Simulation summary

ScHf3N4 (space group Cmmm, no. 65)
functional: DFT-r2SCAN
volume: 11.5 Å³ per atom

Hf2TaV3C4 (space group C2, no. 5)
functional: MS-B86bl
volume: 12.5 Å³ per atom

CsMnICl2 (space group R-3m, no. 166)
functional: r2SCAN+U+rVV10
volume: 33.4 Å³ per atom

Zn2VO4 (space group Imma)
functional: r2SCAN+U
volume: 10.6 Å³ per atom

Sr2Au3InGa4 (space group P-4m2, no. 115)
functional: DFT-r2SCAN
volume: 21.9 Å³ per atom

C14H12O8S4 (space group P-1), -1% biaxial strain in the (001) plane
functional: PET-OMat-S+D3(BJ) (machine-learned potential)
volume: 11.0 Å³ per atom
measured: unstrained C14H12O8S4 (P-1): volume = 11.43 Å³/atom (100 K, diffraction)

Pd6Ge2Sb (space group P-62m, no. 189)
functional: DFT-r2SCAN
volume: 15.9 Å³ per atom

Li8RhS6 (space group R-3, no. 148)
functional: DFT-r2SCAN
volume: 15.4 Å³ per atom

LaV3O9 (space group P21/m)
functional: DFT-HSE06
volume: 13.4 Å³ per atom

Zr2FePdSb2 (space group I-42d, no. 122)
functional: DFT-r2SCAN
volume: 20.1 Å³ per atom

Zn2GeON2 (space group P63mc, no. 186)
functional: DFT-r2SCAN
volume: 11.5 Å³ per atom

Hg2SeTe (space group I-42d)
functional: DFT-HSE06
volume: 32.3 Å³ per atom

ZrAuCu4 (space group F-43m, no. 216), +1.6% biaxial strain parallel to (111)
functional: DFT-PBEsol
volume: 13.8 Å³ per atom

CaMn4S8 (space group R-3m, no. 166)
functional: DFT-r2SCAN
volume: 21.3 Å³ per atom

Mg2Cd2HgTe5 (space group R3m), at 4.5 GPa
functional: r2SCAN+rVV10+SOC
volume: 31.1 Å³ per atom

TaCoNiRh (space group Pmmm)
functional: DFT-r2SCAN
volume: 12.8 Å³ per atom

CaCu2Al (space group R-3m, no. 166)
functional: r2SCAN+D4
volume: 19.0 Å³ per atom

Hf4FeZn (space group P4/mcc, no. 124)
functional: DFT-r2SCAN
volume: 19.0 Å³ per atom

Zr4PdZn (space group Cmmm)
functional: r2SCAN+SOC
volume: 20.3 Å³ per atom

RbCsPtC2 (space group P3m1, no. 156)
functional: DFT-PBEsol
volume: 26.9 Å³ per atom

Tutton's salt Tl2Co(SO4)2·6H2O
functional: r2SCAN+U
volume: 10.9 Å³ per atom

Sm4EuNi3C (space group P21/m, no. 11)
functional: DFT-r2SCAN
volume: 22.6 Å³ per atom

RbAcCr2O8 (space group P-3m1, no. 164)
functional: DFT-r2SCAN
volume: 20.5 Å³ per atom

In3GaAs3Sb (space group Amm2, no. 38)
functional: DFT-PBEsol
volume: 28.3 Å³ per atom

SrMgAl4 (space group F-43m)
functional: DFT-PBEsol
volume: 21.0 Å³ per atom

GaAl4P4As (space group R3m, no. 160)
functional: DFT-PBEsol
volume: 20.9 Å³ per atom

Ca2AlWO6 (space group P21/c)
functional: r2SCAN+U
volume: 11.0 Å³ per atom

hexagonal GaTe (space group P63/mmc, no. 194)
functional: DFT (LDA)
volume: 29.3 Å³ per atom
measured: GaTe (C2/m): volume = 29.94 Å³/atom (diffraction)

CaPAs (space group P21/m, no. 11)
functional: HSEsol
volume: 21.1 Å³ per atom

wurtzite GaP
functional: DFT (LDA)
volume: 20.1 Å³ per atom
measured: GaP (F-43m): volume = 20.24 Å³/atom (diffraction)

MoAsTe2 (space group P-3m1, no. 164)
functional: r2SCAN+rVV10
volume: 25.6 Å³ per atom

BaNiPtInGe (space group P4/nmm, no. 129)
functional: DFT-r2SCAN
volume: 21.3 Å³ per atom